Task: estimate the r2SCAN+D3(BJ) result for ordered Cs₀.₅Rb₀.₅F (space group P4/mmm, tetragonal).
Answer: computed band gap 5.97 eV

Task: estimate the r2SCAN+rVV10 result for Sr₂SiS₄ (space group P2₁/m, monoclinic).
Answer: computed band gap 3.35 eV
Experiment gives Sr2SiS4 (P21/m) a band gap of 4.35 eV (monoclinic P21/m, powder, diffuse reflectance).